DFT results

GGA-PBE predicts that GeO2 (F222) has a density of 2.22 g/cm³, an energy above competing phases of 109 meV/atom and a cohesive energy of 4.81 eV/atom. In the lab, GeO2 (phase not stated) shows a cohesive energy of 340.9 kcal/mol. In the lab, GeO2 (tetragonal, P42/mnm) shows a density of 6.24 g/cm³.
r²SCAN gives B2CoGdIr2 (P6/mmm) a bulk modulus of 241 GPa.
GGA-PBE gives body-centered cubic rubidium (under an applied pressure of 4.5 GPa) a volume of 50.5 Å³ per atom. Measurements on Rb (Im-3m) at ambient pressure find a volume of 87.10 Å³/atom (5 K, diffraction).
r2SCAN+rVV10 predicts that Be2O5U (R-3m) has a calculated band gap of 1.78 eV.
PET-OMAD-S+D3(BJ) (machine-learned potential) gives AgAsK2 (Cmcm) a formation energy of -0.38 eV per atom.
r²SCAN gives Pb2In2IBr5 (P1) a formation energy of -0.87 eV per atom.
r2SCAN+rVV10 predicts that Ag2HgSe4Sn (Pc) has a Debye mean of the sound speeds of 1.47 km/s, a highest sound speed in any direction of 3.43 km/s, a lowest sound speed in any direction of 1.16 km/s, an acoustic impedance of a polycrystal of 20.0 MRayl and a least lattice thermal conductivity at 300 K by Cahill's model of 0.34 W/(m K).
r2SCAN+rVV10 gives Cs2TlBiBr6 (I4/m) a magnetic moment of 0.00 μB per atom.
HSE06@PBE gives RbO3Cl (R3m) a calculated band gap of 6.86 eV.
GGA-PBEsol predicts that perovskite magnesium metagermanate (Pnma) (under biaxial strain of -0.5% in the (001) plane) has an energy relative to the unstrained cell of 0.734 meV/atom and a mean in-plane stress, positive in tension of -2.145 GPa.
GGA-PBEsol predicts that C2HfSi (P3m1) (under biaxial strain of +1.6% in the (0001) plane) has a bulk modulus of 159 GPa.
GGA-PBEsol gives rocksaline MgMoN2 (under biaxial strain of -1% in the (0001) plane) a lattice constant a of 2.870 Å, a lattice constant c of 10.54 Å, a density of 6.547 g/cm³, a mean distance to the nearest neighbour of 2.108 Å, a shortest distance from Mo to its first shell of neighbours of 2.098 Å and a longest distance from Mo to its first shell of neighbours of 2.098 Å. Experimentally, unstrained MgMoN2 (P63/mmc) has a = 2.924 Å (powder XRD).
PBE+D3(BJ) gives AlBP2 (P-4m2) (under an applied pressure of 20 GPa) (remark: doubtful: so small a gap may close between the k-points) a calculated band gap of 0.03 eV.
r²SCAN predicts that TiP (titanium phosphide) (P63/mmc) has a volume of 15.8 Å³ per atom.
r2SCAN+rVV10 gives Cs2MnFe(CN)6 (Fm-3m) a largest atomic moment of 4.19 μB, a magnetisation of 0.20 T and a lead of parallel spins over the best other order of 1 meV per magnetic atom.
r²SCAN predicts that Zr2In2Pb5C (P-3m1) has a volume of 25.4 Å³ per atom.
GLLB-SC predicts that Cs2AgSbCl6 double perovskite (Fm-3m) (+3.6% biaxial strain in the (111) plane, other dimensions held) has a hole mass (harmonic mean over directions) of 0.544 m_e.
GGA-PBEsol gives AlPt2Ta (P4/mmm) a resistivity times mean free path, ρλ (mean over directions) of 8.898 10⁻¹⁶ Ω m², a resistivity times mean free path, ρλ (in the basal plane) of 8.224 10⁻¹⁶ Ω m², a resistivity times mean free path, ρλ (along c) of 10.64 10⁻¹⁶ Ω m², a Poisson's ratio (Hill average) of 0.368, a longitudinal speed of sound in a polycrystal of 4.429 km/s and a transverse speed of sound in a polycrystal of 2.026 km/s.
r²SCAN predicts that YHfZr2N4 (R3m) has a magnetic moment of 0.00 μB per atom.
HSE gives sinoite (disilicon dinitride oxide) (under uniaxial strain of +2% in the [100] direction) a calculated band gap of 6.26 eV.
r²SCAN gives V2O5 (vanadium pentoxide) (Fdd2) a density of 2.23 g/cm³, an energy above competing phases of 40 meV/atom and a cohesive energy of 5.79 eV/atom. Measurements on V2O5 (Pmmn) find a cohesive energy of 5.56 eV per atom. Measurements on V2O5 (rhombic, Pmmn) find a density of 3.357 g/cm³ (291 K).
PBE+D3(BJ) gives a sheet of LuVAs2Cl2 (Pm) (2 layers) a cleavage energy of 0.35 J/m².
r²SCAN gives AsMnRh (P4/nmm) a formation energy of -0.47 eV per atom.
r²SCAN predicts that CsTlPb (I-42m) has a formation energy of -0.17 eV per atom.